Computed values

Ca3Ni7Cu2 (R-3m)
functional: r²SCAN
hull distance: 0.0 meV/atom
cohesive energy: 4.00 eV/atom
density of states at the Fermi energy: 0.70 per eV per atom
band value of the electronic specific heat coefficient: 19.8 mJ/(mol K²)
mass density: 6.34 g/cm3

CoNi3P2 (Ibam)
functional: r²SCAN
hull distance: 58 meV/atom
cohesive energy: 4.70 eV/atom
density of states at the Fermi energy: 0.51 per eV per atom
band value of the electronic specific heat coefficient: 7.26 mJ/(mol K²)
mass density: 7.43 g/cm3

CoNi (C2/m)
functional: r²SCAN
hull distance: 29 meV/atom
cohesive energy: 4.68 eV/atom
density of states at the Fermi energy: 0.80 per eV per atom
band value of the electronic specific heat coefficient: 3.76 mJ/(mol K²)
mass density: 9.19 g/cm3

Ag4OF2 (I4/mmm)
functional: r²SCAN
hull distance: 86 meV/atom
cohesive energy: 2.95 eV/atom
density of states at the Fermi energy: 0.10 per eV per atom
band value of the electronic specific heat coefficient: 1.61 mJ/(mol K²)
mass density: 7.12 g/cm3

ZrNb3In2C2 (P3m1)
functional: r²SCAN
hull distance: 13 meV/atom
cohesive energy: 6.23 eV/atom
density of states at the Fermi energy: 0.33 per eV per atom
band value of the electronic specific heat coefficient: 6.24 mJ/(mol K²)
mass density: 7.91 g/cm3

SrBi5O9 (P1)
functional: r²SCAN+rVV10
hull distance: 91 meV/atom
cohesive energy: 4.18 eV/atom
density of states at the Fermi energy: 0.05 per eV per atom
band value of the electronic specific heat coefficient: 1.6 mJ/(mol K²)
mass density: 8.27 g/cm3
ΔEf with SOC: -1.354 eV/atom

Sc3AgAl3Ge2 (P-62m)
functional: r²SCAN
hull distance: 9 meV/atom
cohesive energy: 4.33 eV/atom
density of states at the Fermi energy: 0.48 per eV per atom
band value of the electronic specific heat coefficient: 10.26 mJ/(mol K²)
mass density: 4.82 g/cm3

CoNi8Sn2S2 (I-4m2)
functional: r²SCAN
hull distance: 39 meV/atom
cohesive energy: 4.40 eV/atom
density of states at the Fermi energy: 0.49 per eV per atom
band value of the electronic specific heat coefficient: 14.9 mJ/(mol K²)
mass density: 8.14 g/cm3
ΔEf with SOC: -0.213 eV/atom

SnBi2Te (P4/nmm)
functional: r²SCAN+rVV10
hull distance: 44 meV/atom
cohesive energy: 2.86 eV/atom
density of states at the Fermi energy: 0.14 per eV per atom
band value of the electronic specific heat coefficient: 1.32 mJ/(mol K²)
mass density: 8.31 g/cm3
ΔEf with SOC: -0.085 eV/atom

Mg5Ag4 (I4/mmm)
functional: r²SCAN
hull distance: 46 meV/atom
cohesive energy: 2.37 eV/atom
density of states at the Fermi energy: 0.27 per eV per atom
band value of the electronic specific heat coefficient: 5.67 mJ/(mol K²)
mass density: 5.48 g/cm3

Y4IrGe3 (Pmm2)
functional: r²SCAN
hull distance: 64 meV/atom
cohesive energy: 5.35 eV/atom
density of states at the Fermi energy: 0.62 per eV per atom
band value of the electronic specific heat coefficient: 11.76 mJ/(mol K²)
mass density: 7.05 g/cm3
ΔEf with SOC: -0.940 eV/atom

CaRhPtSi2 (I-4m2)
functional: r²SCAN
hull distance: 28 meV/atom
cohesive energy: 5.52 eV/atom
density of states at the Fermi energy: 0.47 per eV per atom
band value of the electronic specific heat coefficient: 5.50 mJ/(mol K²)
mass density: 7.79 g/cm3
ΔEf with SOC: -1.005 eV/atom

NiRu2Ir3 (P21/m)
functional: r²SCAN
hull distance: 45 meV/atom
cohesive energy: 6.43 eV/atom
density of states at the Fermi energy: 0.87 per eV per atom
band value of the electronic specific heat coefficient: 12.30 mJ/(mol K²)
mass density: 17.26 g/cm3
ΔEf with SOC: -0.006 eV/atom

Mg6Ag3Zn (P21/m)
functional: r²SCAN
hull distance: 27 meV/atom
cohesive energy: 2.17 eV/atom
density of states at the Fermi energy: 0.27 per eV per atom
band value of the electronic specific heat coefficient: 6.3 mJ/(mol K²)
mass density: 4.78 g/cm3

KTlCu2F6 (Fm-3m)
functional: r²SCAN
hull distance: 31 meV/atom
cohesive energy: 3.72 eV/atom
density of states at the Fermi energy: 0.20 per eV per atom
band value of the electronic specific heat coefficient: 4.8 mJ/(mol K²)
mass density: 6.05 g/cm3
ΔEf with SOC: -2.099 eV/atom

Hf2Ni7 (C2/m)
functional: r²SCAN
hull distance: 16 meV/atom
cohesive energy: 5.46 eV/atom
density of states at the Fermi energy: 0.79 per eV per atom
band value of the electronic specific heat coefficient: 16.65 mJ/(mol K²)
mass density: 11.4 g/cm3
ΔEf with SOC: -0.432 eV/atom
observed: formation enthalpy -396.9 kJ/mol (298 K, direct synthesis calorimetry)

Ba2Mg3AuSn4 (P-4m2)
functional: r²SCAN
hull distance: 84 meV/atom
cohesive energy: 3.10 eV/atom
density of states at the Fermi energy: 0.32 per eV per atom
band value of the electronic specific heat coefficient: 7.4 mJ/(mol K²)
mass density: 5.99 g/cm3
ΔEf with SOC: -0.539 eV/atom

Ti5B2P (I4/mcm)
functional: r²SCAN
hull distance: 54 meV/atom
cohesive energy: 5.75 eV/atom
density of states at the Fermi energy: 0.67 per eV per atom
band value of the electronic specific heat coefficient: 12.64 mJ/(mol K²)
mass density: 4.68 g/cm3

Co2MnSe4 (C2/m)
functional: r²SCAN
hull distance: 46 meV/atom
cohesive energy: 3.72 eV/atom
density of states at the Fermi energy: 0.17 per eV per atom
band value of the electronic specific heat coefficient: 2.87 mJ/(mol K²)
mass density: 6.39 g/cm3

Sc6RuSb2 (P-62m)
functional: r²SCAN
hull distance: 12 meV/atom
cohesive energy: 4.71 eV/atom
density of states at the Fermi energy: 0.79 per eV per atom
band value of the electronic specific heat coefficient: 16.65 mJ/(mol K²)
mass density: 5.09 g/cm3
ΔEf with SOC: -0.755 eV/atom

La6Ir3Ge (P21/m)
functional: r²SCAN
hull distance: 14 meV/atom
cohesive energy: 5.67 eV/atom
density of states at the Fermi energy: 0.62 per eV per atom
band value of the electronic specific heat coefficient: 14.6 mJ/(mol K²)
mass density: 8.33 g/cm3
ΔEf with SOC: -0.756 eV/atom

Y3TiFe8 (R3m)
functional: r²SCAN
hull distance: 47 meV/atom
cohesive energy: 4.55 eV/atom
density of states at the Fermi energy: 0.47 per eV per atom
band value of the electronic specific heat coefficient: 13.4 mJ/(mol K²)
mass density: 6.66 g/cm3

ScHfInAl (P4mm)
functional: r²SCAN
hull distance: 96 meV/atom
cohesive energy: 4.51 eV/atom
density of states at the Fermi energy: 0.67 per eV per atom
band value of the electronic specific heat coefficient: 6.28 mJ/(mol K²)
mass density: 7.46 g/cm3
ΔEf with SOC: -0.420 eV/atom

YMg2Pd4In (R-3m)
functional: r²SCAN
hull distance: 58 meV/atom
cohesive energy: 4.03 eV/atom
density of states at the Fermi energy: 0.38 per eV per atom
band value of the electronic specific heat coefficient: 7.20 mJ/(mol K²)
mass density: 7.95 g/cm3